## ordered ZnSiP0.5Sb1.5 (space group C2, #5)
DFT (r2SCAN) results
volume: 25.0 Å³/atom

## Y3CuZn (space group Cmcm)
DFT (r2SCAN) results
elastic constant (C11): 110 GPa
elastic constant (C12): 40.0 GPa
elastic constant (C13): 34.5 GPa
elastic constant (C22): 89.1 GPa
elastic constant (C23): 41.9 GPa
elastic constant (C33): 107 GPa

## Fe6CoNi (space group P-6m2, #187)
DFT (r2SCAN) results
remark: doubtful
spin polarisation near the Fermi level: -75.04 %

## Ti3Sn (space group Pmmn, #59), uniaxially strained by +2% along [001]
vdW-DF2 results
density of states within about 0.2 eV of the Fermi level: 1.165 states/eV per atom

## fluoborite (Mg3(BO3)F3)
DFT (r2SCAN) results
electron mass (in the ab plane): 0.59 m_e
electron mass (along c): 0.42 m_e

## Hf2RuZn (space group P4/mmm)
DFT (r2SCAN) results
wavelength (dip in reflectance): 400 nm
reflectance (dip in reflectance): 45 %

## BiTeF (space group R-3m, #166)
DFT (PBEsol) results
bulk modulus: 58 GPa

## Cs2TlGe2I7 (space group C2/m)
r2SCAN+rVV10 results
mean Bader basin volume (Cs): 41.5 Å³
mean Bader basin volume (Tl): 37.6 Å³
mean Bader basin volume (Ge): 18.5 Å³
mean Bader basin volume (I): 49.0 Å³

## stannite-type CZTS
DFT (r2SCAN) results
rms displacement along one axis at 0 K (Cu): 0.053 Å
rms displacement along one axis at 0 K (Zn): 0.048 Å
rms displacement along one axis at 0 K (Sn): 0.038 Å
rms displacement along one axis at 0 K (S): 0.050 Å

## Hf2FeIr (space group Fm-3m, #225)
SCAN+rVV10 results
remark: doubtful: it includes the strain energy of another functional's geometry
formation energy: -0.81 eV/atom

## ilmenite-type ZnGeO3 (space group R-3), -2.25% biaxial strain in the (11-20) plane
rigid-ion Morse (force field) results
volume: 9.4 Å³/atom

## TaVW2 (space group Fm-3m)
DFT (r2SCAN) results
interband ε2 (0.5 eV): 41
interband ε2 (0.75 eV): 25
interband ε2 (1 eV): 19
interband ε2 (1.25 eV): 20
interband ε2 (1.5 eV): 24
interband ε2 (2 eV): 23

## PbPdF4 (space group I4/mcm)
PBE0 results
calculated least direct gap: 4.19 eV
density: 6.78 g/cm³
energy above competing phases: -14 meV/atom
expt.: density 6.92 g/cm³ (KBrF4 type, X-ray)

## CaCu5-type ThCo5, ISPIN = 1
DFT (r2SCAN) results
formation energy: 0.20 eV/atom
expt.: ThCo5 (P6/mmm): formation enthalpy -102 kJ/mol (by direct synthesis calorimetry)

## Ba2Mg2As3 (space group C2/m, #12)
r2SCAN+rVV10 results
elastic constant (C11): 98.8 GPa
elastic constant (C12): 22.2 GPa
elastic constant (C13): 23.2 GPa
elastic constant (C22): 90.3 GPa
elastic constant (C23): 30.1 GPa
elastic constant (C33): 79.7 GPa

## MgAg4Zn2Ga2 (space group C2/m, #12)
DFT (r2SCAN) results
states at the Fermi level per eV per atom of its element (Ag 4d): 0.047
states at the Fermi level per eV per atom of its element (Zn 3d): 0.006
states at the Fermi level per eV per atom of its element (Ga 4s): 0.098
states at the Fermi level per eV per atom of its element (Ga 4p): 0.38